Task: give the experimental result for C5H6O2N2S (P-1, 32 atoms per cell, 123 K, diffraction).
Answer: unit-cell volume 331.3 Å³, or 10.35 Å³ per atom

Q: What unit-cell volume has been measured for KGe (cP64, P-43n, Z = 32)?
A: 2087 Å³, or 32.61 Å³ per atom.

Task: give the experimental result for NbO2 (I41/a, 96 atoms per cell, powder neutron diffraction).
Answer: unit-cell volume 1124 Å³, or 11.71 Å³ per atom

Q: What unit-cell volume has been measured for CsNa3P4H8O16 (Imm2, 64 atoms per cell, diffraction)?
A: 792.8 Å³, or 12.39 Å³ per atom.

Q: What unit-cell volume has been measured for NaZr2AgF11 (P-1, Z = 1, diffraction)?
A: 224.8 Å³, or 14.99 Å³ per atom.

Q: What unit-cell volume has been measured for MgZn2 (C14, P63/mmc, 12 atoms per cell)?
A: 202.4 Å³, or 16.86 Å³ per atom.

Q: What unit-cell volume has been measured for PbS (cubic, Fm-3m, Z = 4)?
A: 208.4 Å³, or 26.05 Å³ per atom.

Task: give the experimental result for Al5C3N (P63mc, Z = 2, diffraction).
Answer: unit-cell volume 202 Å³, or 11.22 Å³ per atom

Q: What unit-cell volume has been measured for PuSi2 (β, AlB2 type, P6/mmm, 3 atoms per cell)?
A: 53.33 Å³, or 17.78 Å³ per atom.

Task: give the experimental result for CeSe2O8 (Pbca, 88 atoms per cell, diffraction).
Answer: unit-cell volume 1229 Å³, or 13.96 Å³ per atom

Task: give the experimental result for SrHgGeSe4 (Ama2, 28 atoms per cell, 293 K, diffraction).
Answer: unit-cell volume 773 Å³, or 27.61 Å³ per atom

Q: What unit-cell volume has been measured for HoCuS2 (Pnma, 16 atoms per cell, diffraction)?
A: 332.2 Å³, or 20.76 Å³ per atom.

Task: give the experimental result for Nb6Ni16Si7 (Th6Mn23 type (G phase), Fm-3m, Z = 4).
Answer: unit-cell volume 1423 Å³, or 12.27 Å³ per atom

Q: What unit-cell volume has been measured for Ba2PdF6 (Cmce, Z = 4, diffraction)?
A: 648.6 Å³, or 18.02 Å³ per atom.

Q: What unit-cell volume has been measured for K2Ti6O13 (C2/m, 42 atoms per cell, diffraction)?
A: 534.5 Å³, or 12.73 Å³ per atom.

Task: give the experimental result for LaTiGe3 (P63/mmc, 10 atoms per cell, powder X-ray diffraction).
Answer: unit-cell volume 203.3 Å³, or 20.33 Å³ per atom

Task: give the experimental result for Zn8(BO3)3O2(OH)3 (R32, hexagonal axes, 84 atoms per cell, X-ray diffraction).
Answer: unit-cell volume 985.3 Å³, or 11.73 Å³ per atom

Task: give the experimental result for C9H10O2 (P-1, 42 atoms per cell, 293 K, diffraction).
Answer: unit-cell volume 378.4 Å³, or 9.01 Å³ per atom

Task: give the experimental result for BaMnGe (P4/nmm, 6 atoms per cell, diffraction).
Answer: unit-cell volume 161.6 Å³, or 26.93 Å³ per atom

Task: give the experimental result for BeP2 (I41/amd, Z = 4, tetragonal substructure cell of disordered stacking structure, X-ray diffraction).
Answer: unit-cell volume 188.7 Å³, or 15.73 Å³ per atom

Task: give the experimental result for SnH6Au2C6N4 (C2/c, Z = 4, 295 K, diffraction).
Answer: unit-cell volume 1242 Å³, or 16.35 Å³ per atom

Q: What unit-cell volume has been measured for YMo6S8 (rhombohedral, R-3, 45 atoms per cell, hexagonal axes)?
A: 803.3 Å³, or 17.85 Å³ per atom.

Q: What unit-cell volume has been measured for SrCu2B2O6 (I4/mcm, 44 atoms per cell, diffraction)?
A: 539.1 Å³, or 12.25 Å³ per atom.

Task: give the experimental result for KCuWS4 (I-4, 14 atoms per cell, single crystal, single-crystal diffraction).
Answer: unit-cell volume 344.4 Å³, or 24.60 Å³ per atom

Q: What unit-cell volume has been measured for HfAl3 (ZrAl3 type, I4/mmm, 16 atoms per cell)?
A: 273 Å³, or 17.06 Å³ per atom.

Task: give the experimental result for ZrO2 (tetragonal, P42/nmc, Z = 2, powder, XRD).
Answer: unit-cell volume 67.34 Å³, or 11.22 Å³ per atom

Q: What unit-cell volume has been measured for VSe2 (octahedral, P-3m1, Z = 1, metal-rich sample)?
A: 59.4 Å³, or 19.80 Å³ per atom.

Task: give the experimental result for HgBa2Ca3Cu4O10 (Hg-1234, P4/mmm, Z = 1).
Answer: unit-cell volume 281.2 Å³, or 14.06 Å³ per atom

Q: What unit-cell volume has been measured for CaHg2 (P6/mmm, Z = 1, cell quoted from ICSD entry 58901)?
A: 73.9 Å³, or 24.63 Å³ per atom.

Task: give the experimental result for Rh2O3 (D5_1 type (corundum), R-3c, hexagonal axes, Z = 6).
Answer: unit-cell volume 312.7 Å³, or 10.42 Å³ per atom

Task: give the experimental result for CuHCIN (Pnma, Z = 12, 150 K, diffraction).
Answer: unit-cell volume 1065 Å³, or 17.74 Å³ per atom

Task: give the experimental result for CaSe (Fm-3m, 8 atoms per cell).
Answer: unit-cell volume 207.9 Å³, or 25.99 Å³ per atom